| Formula | Symmetry | System | Theory | Remark | Result | observed |
|---|---|---|---|---|---|---|
| monoclinic uranium molybdenum oxide UMo$_{5}$O$_{16}$ | #3 | - | r2SCAN+U | - | energy above hull 0.0 meV/atom; density 5.51 g/cm³ | - |
| CuGeF6 | P21/c | - | r2SCAN shifted to the HSE06 gap | - | refractive index at 589 nm (at 15° from a) 1.46; refractive index at 589 nm (along b) 1.50; refractive index at 589 nm (at 20° from c) 1.50 | - |
| monoclinic strontium bismuth oxide SrBi$_{2}$O$_{4}$ | #12 | - | HISS+SOC | - | calculated widest gap near the Fermi level 4.063 eV; calculated gap between filled and empty levels 4.063 eV | - |
| trigonal cadmium cobalt fluoride CdCo$_{2}$F$_{6}$ | #162 | absolute temperature 300 K | r2SCAN+U | - | median free path (heat carriers) 24 nm; median speed (heat carriers) 2.3 km/s; median lifetime (heat carriers) 8.6 ps | - |
| orthorhombic barium terbium oxide BaTb$_{2}$O$_{4}$ | #62 | - | DFT (r2SCAN) | - | mean Bader basin volume (Ba) 22.4 Å³; mean Bader basin volume (Tb) 14.1 Å³; mean Bader basin volume (O) 15.0 Å³ | - |
| Rb2SrUS4 | P2/m | - | r2SCAN+rVV10 | - | net moment 0.2 μB per atom | - |
| Ca2Pt4CuAl3 | P-4m2 | - | DFT (r2SCAN) | - | resistivity times mean free path along worst axis 20.9 ×10⁻¹⁶ Ω m² | - |
| tetragonal silver copper tantalum selenide AgCu$_{2}$TaSe$_{4}$ | #111 | - | r2SCAN and r2SCAN+rVV10 | signs depend on the cell's orientation | Pockels coefficient (r41) 0.41 pm/V; Pockels coefficient (r63) 0.38 pm/V | - |
| AlB2-type B$_{2}$Mn | - | - | HSE06+D3 | - | lattice constant a 3.003 Å; lattice constant c 3.067 Å | a = 3.006, c = 3.038 Å (powder, 300 K, X-ray diffraction) |
| orthorhombic magnesium niobium oxide MgNb$_{2}$O$_{6}$ | #60 | Cl at the O position (Cl$_\text{O}$), Wyckoff 8d, x = 0.08, y = 0.12, z = 0.59 | r2SCAN with HSE06 band edges | further charges may be stable | unpaired electrons (charge +1) 0.00; unpaired electrons (charge 0) 1; unpaired electrons (charge -1) 0.00 | - |
| tetragonal ZrIr$_{3}$Al$_{2}$ intermetallic | #123 | - | DFT (r2SCAN) | - | calculated band gap with spin-orbit coupling 0.00 eV | - |
| triclinic Cl$_{4}$PuSe$_{2}$ | #2 | - | r2SCAN+rVV10 | - | mean Bader charge (Pu) 2.15 e; mean Bader charge (Se) 0.18 e; mean Bader charge (Cl) -0.63 e | - |
| cubic RhIn$_{2}$ intermetallic | #225 | - | PBEsol+DMFT | - | largest lasting moment of a d shell in the paramagnet 0.045 μB; largest instantaneous moment of a d shell 1.109 μB; mass enhancement of the quasiparticles 1.057 | - |
| MoRh5In4 | P4/mmm | - | DFT (r2SCAN) | - | interband ε2 (3 eV) 14; interband ε2 (5 eV) 7.6 | - |
| tetragonal Ba$_{2}$AuZn$_{3}$Sn$_{4}$ intermetallic | #115 | - | DFT (r2SCAN) | - | nearest neighbours (Zn–Sn) 2.68 Å; nearest neighbours (Au–Sn) 2.79 Å; nearest neighbours (Ba–Au) 3.62 Å | - |
| Ga2AsTe | P-3m1 | carriers: electrons, level: amset-hse06, length: 16, thickness: 5, oxide: 1, gates: 2, supply: 0.7, off: -8 | DEVSIM, from AMSET on HSE06's bands | with a gap too narrow to bar tunnelling | on-current of the n-type transistor 1070 μA/μm | - |